Calculated properties

With a hybrid's calculation of manganese's light (HSE06 ΔSCF on r²SCAN+U's structure, scaled to measurement), we obtain for ordered inverse spinel magnesium orthostannate (P4122, No. 91) an energy of Mn²⁺'s emission of 2.42 eV.
With a hybrid's calculation of manganese's light (HSE06 ΔSCF on r²SCAN+U's structure, scaled to measurement), we obtain for CaSnF6 (R-3) an energy of Mn²⁺'s emission of 2.333 eV.
With a hybrid's calculation of manganese's light (HSE06 ΔSCF on r²SCAN+U's structure, scaled to measurement), we obtain for Ba3MgTa2O9 (barium magnesium tantalum oxide) (P63/mmc, No. 194) an energy of Mn²⁺'s emission of 1.7 eV.
Calculations on MgZn4S5 (I-4m2) with a hybrid's calculation of manganese's light (HSE06 ΔSCF on r²SCAN+U's structure, scaled to measurement) yield an energy of Mn²⁺'s emission of 2.12 eV.